Computed values

## Mg2B24C (space group P-4n2, #118), missing Mg atom (v_Mg), growth environment most conducive to this defect, lattice site 2c (0, 0.5, 0.25)
r2SCAN with HSE06 band edges results
remark: further charges may be stable
formation energy (EF = Eg/2): -0.79 eV

## TbRbSe2 (space group R-3m, #166)
HSE06+D3 results
lattice parameter a: 4.156 Å
cell parameter along the c axis: 23.419 Å
expt.: a = 4.22, c = 23.631 Å (153 K, X-ray diffraction)

## Na3TeF (space group Pm-3m, #221)
LDA results
computed smallest valence-to-conduction band gap at the same k-point: 2.538 eV

## NiMn (space group Cmmm, #65)
PBEsol results
remark: doubtful; without LO-TO splitting
ω_max(Γ): 278 cm^-1

## trichromium silicide (space group Fm-3m, #225), [001] axis strained uniaxially by +1.6%
r²SCAN results
remark: doubtful
lowest zone-centre optic mode frequency (negative when imaginary): 205.7 cm^-1

## AuRhSnS3 (space group Cmcm)
r²SCAN results
reflectivity at 450 nm: 37 %
reflectivity at 550 nm: 39 %
reflectivity at 633 nm: 43 %
reflectivity at 650 nm: 43 %

## β-Cu3Ti
r²SCAN results
imaginary part of the interband dielectric function at 0.5 eV: 54
imaginary part of the interband dielectric function at 0.75 eV: 39
imaginary part of the interband dielectric function at 1 eV: 28
imaginary part of the interband dielectric function at 1.25 eV: 24
imaginary part of the interband dielectric function at 1.5 eV: 23
imaginary part of the interband dielectric function at 2 eV: 20

## PdAgF5 (space group Immm, #71)
r²SCAN results
density: 4.87 g/cm^3